{"compound": "Sn3Se2S2", "space_group": "C2/m", "method": "r2SCAN+rVV10", "pressure coefficient dω/dp of the highest optical phonon [cm-1/GPa]": 9.0, "mode Grüneisen parameter γ(ω_max)": 0.66, "min. Grüneisen γ (modes ≥ 50 cm-1)": -0.3, "volumetric elastic modulus [GPa]": 21}
{"compound": "AgZnPS4", "space_group": "I-4, No. 82", "method": "DFT-r2SCAN", "pressure coefficient dω/dp of the highest optical phonon [cm-1/GPa]": 6.7, "mode Grüneisen parameter γ(ω_max)": 0.51, "min. Grüneisen γ (modes ≥ 50 cm-1)": -0.1, "volumetric elastic modulus [GPa]": 40}
{"compound": "HoScO3", "space_group": "Pnma", "method": "DFT-r2SCAN", "pressure coefficient dω/dp of the highest optical phonon [cm-1/GPa]": 4.8, "mode Grüneisen parameter γ(ω_max)": 1.27, "min. Grüneisen γ (modes ≥ 50 cm-1)": -0.6, "volumetric elastic modulus [GPa]": 179}
{"compound": "Sc6WO12", "space_group": "R-3, No. 148", "method": "DFT-r2SCAN", "pressure coefficient dω/dp of the highest optical phonon [cm-1/GPa]": 4.3, "mode Grüneisen parameter γ(ω_max)": 0.94, "min. Grüneisen γ (modes ≥ 50 cm-1)": 0.6, "volumetric elastic modulus [GPa]": 181}
{"compound": "AgAlSe2", "space_group": "P42/m", "method": "r2SCAN+rVV10", "pressure coefficient dω/dp of the highest optical phonon [cm-1/GPa]": 5.6, "mode Grüneisen parameter γ(ω_max)": 0.19, "min. Grüneisen γ (modes ≥ 50 cm-1)": -0.4, "volumetric elastic modulus [GPa]": 15}
{"compound": "OsTe2", "space_group": "Pnnm", "method": "DFT-r2SCAN", "pressure coefficient dω/dp of the highest optical phonon [cm-1/GPa]": 2.8, "mode Grüneisen parameter γ(ω_max)": 1.55, "min. Grüneisen γ (modes ≥ 50 cm-1)": 0.6, "volumetric elastic modulus [GPa]": 129}
{"compound": "1T-titanium(IV) sulfide", "method": "r2SCAN+rVV10", "remark": "In frozen waves, with the same functional and other k-points, the mode nearest to the one at 121 cm⁻¹ lies at 139, so that frequency is doubtful", "pressure coefficient dω/dp of the highest optical phonon [cm-1/GPa]": 4.0, "mode Grüneisen parameter γ(ω_max)": 0.34, "min. Grüneisen γ (modes ≥ 50 cm-1)": 0.34, "volumetric elastic modulus [GPa]": 32, "experiment": "bulk modulus = 45.9 GPa"}
{"compound": "Ba6ZrO8", "space_group": "Fm-3m, No. 225", "method": "DFT-r2SCAN", "pressure coefficient dω/dp of the highest optical phonon [cm-1/GPa]": 4.5, "mode Grüneisen parameter γ(ω_max)": 0.66, "min. Grüneisen γ (modes ≥ 50 cm-1)": -0.9, "volumetric elastic modulus [GPa]": 80}
{"compound": "η2-CuAl", "space_group": "C2/m", "method": "DFT-r2SCAN", "pressure coefficient dω/dp of the highest optical phonon [cm-1/GPa]": 5.1, "mode Grüneisen parameter γ(ω_max)": 1.61, "min. Grüneisen γ (modes ≥ 50 cm-1)": 1.4, "volumetric elastic modulus [GPa]": 126}
{"compound": "ScHf5N6", "space_group": "C2/m, No. 12", "method": "DFT-r2SCAN", "pressure coefficient dω/dp of the highest optical phonon [cm-1/GPa]": 3.4, "mode Grüneisen parameter γ(ω_max)": 1.72, "min. Grüneisen γ (modes ≥ 50 cm-1)": 1.4, "volumetric elastic modulus [GPa]": 270}
{"compound": "Ba3Y4O9", "space_group": "R32, No. 155", "method": "DFT-r2SCAN", "pressure coefficient dω/dp of the highest optical phonon [cm-1/GPa]": 8.0, "mode Grüneisen parameter γ(ω_max)": 1.32, "min. Grüneisen γ (modes ≥ 50 cm-1)": 0.19, "volumetric elastic modulus [GPa]": 110}
{"compound": "ZnAl10O16", "space_group": "R3m, No. 160", "method": "DFT-r2SCAN", "pressure coefficient dω/dp of the highest optical phonon [cm-1/GPa]": 4.4, "mode Grüneisen parameter γ(ω_max)": 1.04, "min. Grüneisen γ (modes ≥ 50 cm-1)": 0.16, "volumetric elastic modulus [GPa]": 212}
{"compound": "3R beta-CuSCN", "space_group": "R3m", "method": "DFT-r2SCAN", "pressure coefficient dω/dp of the highest optical phonon [cm-1/GPa]": 6.0, "mode Grüneisen parameter γ(ω_max)": 0.12, "min. Grüneisen γ (modes ≥ 50 cm-1)": -0.27, "volumetric elastic modulus [GPa]": 45}
{"compound": "Hg2Ni2OF6", "space_group": "Fd-3m", "method": "r2SCAN+U", "pressure coefficient dω/dp of the highest optical phonon [cm-1/GPa]": 6.3, "mode Grüneisen parameter γ(ω_max)": 1.46, "min. Grüneisen γ (modes ≥ 50 cm-1)": 0.5, "volumetric elastic modulus [GPa]": 118}
{"compound": "NiGaF6", "space_group": "R-3, No. 148", "method": "r2SCAN+U", "pressure coefficient dω/dp of the highest optical phonon [cm-1/GPa]": 1.2, "mode Grüneisen parameter γ(ω_max)": 0.08, "min. Grüneisen γ (modes ≥ 50 cm-1)": 0.01, "volumetric elastic modulus [GPa]": 41}
{"compound": "BaAg2Ge2", "space_group": "I4/mmm", "method": "DFT-r2SCAN", "pressure coefficient dω/dp of the highest optical phonon [cm-1/GPa]": 6.2, "mode Grüneisen parameter γ(ω_max)": 2.00, "min. Grüneisen γ (modes ≥ 50 cm-1)": 1.9, "volumetric elastic modulus [GPa]": 64}
{"compound": "Cu3PSe4 (copper selenophosphate)", "space_group": "I-42m, No. 121", "method": "DFT-r2SCAN", "pressure coefficient dω/dp of the highest optical phonon [cm-1/GPa]": 6.3, "mode Grüneisen parameter γ(ω_max)": 1.28, "min. Grüneisen γ (modes ≥ 50 cm-1)": -1.5, "volumetric elastic modulus [GPa]": 72}
{"compound": "Ti2Rh6B", "space_group": "Fm-3m", "method": "DFT-r2SCAN", "pressure coefficient dω/dp of the highest optical phonon [cm-1/GPa]": 4.2, "mode Grüneisen parameter γ(ω_max)": 1.57, "min. Grüneisen γ (modes ≥ 50 cm-1)": 1.57, "volumetric elastic modulus [GPa]": 251}
{"compound": "Sr2SnO4", "space_group": "P42/ncm", "method": "DFT-r2SCAN", "pressure coefficient dω/dp of the highest optical phonon [cm-1/GPa]": 11.1, "mode Grüneisen parameter γ(ω_max)": 1.78, "min. Grüneisen γ (modes ≥ 50 cm-1)": -0.8, "volumetric elastic modulus [GPa]": 122, "experiment": "Sr2SnO4 (I4/mmm): bulk modulus = 122 GPa (powder, synchrotron XRD in a diamond anvil cell)"}
{"compound": "Dy3Ni6Ga2", "space_group": "Im-3m, No. 229", "method": "DFT-r2SCAN", "pressure coefficient dω/dp of the highest optical phonon [cm-1/GPa]": 3.9, "mode Grüneisen parameter γ(ω_max)": 1.65, "min. Grüneisen γ (modes ≥ 50 cm-1)": 0.7, "volumetric elastic modulus [GPa]": 112}
{"compound": "Y3C", "space_group": "Immm", "method": "r2SCAN+rVV10", "pressure coefficient dω/dp of the highest optical phonon [cm-1/GPa]": 5.7, "mode Grüneisen parameter γ(ω_max)": 0.86, "min. Grüneisen γ (modes ≥ 50 cm-1)": -0.3, "volumetric elastic modulus [GPa]": 58}
{"compound": "pyrochlore lanthanum stannate", "method": "DFT-r2SCAN", "pressure coefficient dω/dp of the highest optical phonon [cm-1/GPa]": 5.9, "mode Grüneisen parameter γ(ω_max)": 1.49, "min. Grüneisen γ (modes ≥ 50 cm-1)": 0.6, "volumetric elastic modulus [GPa]": 173, "experiment": "bulk modulus = 183 GPa (powder, synchrotron XRD in diamond anvil cell)"}
{"compound": "Sb2AsS2", "space_group": "C2/m, No. 12", "method": "r2SCAN+rVV10", "pressure coefficient dω/dp of the highest optical phonon [cm-1/GPa]": 1.8, "mode Grüneisen parameter γ(ω_max)": 0.17, "min. Grüneisen γ (modes ≥ 50 cm-1)": -0.26, "volumetric elastic modulus [GPa]": 31}
{"compound": "SrTaO3", "space_group": "Pnma", "method": "DFT-r2SCAN", "pressure coefficient dω/dp of the highest optical phonon [cm-1/GPa]": 6.0, "mode Grüneisen parameter γ(ω_max)": 1.44, "volumetric elastic modulus [GPa]": 185}
{"compound": "Al4GeO8", "space_group": "C2/m, No. 12", "method": "DFT-r2SCAN", "pressure coefficient dω/dp of the highest optical phonon [cm-1/GPa]": 4.6, "mode Grüneisen parameter γ(ω_max)": 0.93, "min. Grüneisen γ (modes ≥ 50 cm-1)": -0.79, "volumetric elastic modulus [GPa]": 185}
{"compound": "Tm6Zn23", "space_group": "Fm-3m, No. 225", "method": "DFT-r2SCAN", "pressure coefficient dω/dp of the highest optical phonon [cm-1/GPa]": 4.8, "mode Grüneisen parameter γ(ω_max)": 1.80, "min. Grüneisen γ (modes ≥ 50 cm-1)": 1.5, "volumetric elastic modulus [GPa]": 89}
{"compound": "C16 Zr2Rh", "method": "DFT-r2SCAN", "pressure coefficient dω/dp of the highest optical phonon [cm-1/GPa]": 2.7, "mode Grüneisen parameter γ(ω_max)": 1.57, "volumetric elastic modulus [GPa]": 116}
{"compound": "RuIrO4", "space_group": "Cmmm, No. 65", "method": "DFT-r2SCAN", "pressure coefficient dω/dp of the highest optical phonon [cm-1/GPa]": 4.9, "mode Grüneisen parameter γ(ω_max)": 1.91, "min. Grüneisen γ (modes ≥ 50 cm-1)": -2.7, "volumetric elastic modulus [GPa]": 279}
{"compound": "BaMg2", "space_group": "P63/mmc", "method": "DFT-r2SCAN", "pressure coefficient dω/dp of the highest optical phonon [cm-1/GPa]": 15.9, "mode Grüneisen parameter γ(ω_max)": 1.63, "min. Grüneisen γ (modes ≥ 50 cm-1)": 0.6, "volumetric elastic modulus [GPa]": 22}
{"compound": "ordered ZnSe0.25S0.75", "space_group": "P-43m, No. 215", "method": "DFT-r2SCAN", "pressure coefficient dω/dp of the highest optical phonon [cm-1/GPa]": 6.0, "mode Grüneisen parameter γ(ω_max)": 1.44, "min. Grüneisen γ (modes ≥ 50 cm-1)": -0.9, "volumetric elastic modulus [GPa]": 75}
{"compound": "kawazulite (Bi2Te2Se)", "method": "r2SCAN+rVV10", "pressure coefficient dω/dp of the highest optical phonon [cm-1/GPa]": 2.3, "mode Grüneisen parameter γ(ω_max)": 0.40, "min. Grüneisen γ (modes ≥ 50 cm-1)": 0.1, "volumetric elastic modulus [GPa]": 28, "experiment": "Bi2Te2Se (alloy, R-3m): bulk modulus = 38.3 GPa (synchrotron powder diffraction)"}
{"compound": "YRu4Sn6", "space_group": "I-42m, No. 121", "method": "DFT-r2SCAN", "pressure coefficient dω/dp of the highest optical phonon [cm-1/GPa]": 4.2, "mode Grüneisen parameter γ(ω_max)": 2.10, "min. Grüneisen γ (modes ≥ 50 cm-1)": 0.9, "volumetric elastic modulus [GPa]": 131}